ZrGeTe4 (Cmc21), on the r2SCAN+rVV10 structure | G0W0 and the Wannier-Mott model, for the lowest exciton, which may be dark or indirect (remark: estimated for the indirect exciton, with the direct one at 0.87 eV, and with the binding by the Wannier–Mott model) | calculated optical gap: 0.76 eV; vs experimental value: optical gap 0.5 eV (roughly, an indirect gap, at room temperature, from a Tauc plot, on bulk flakes)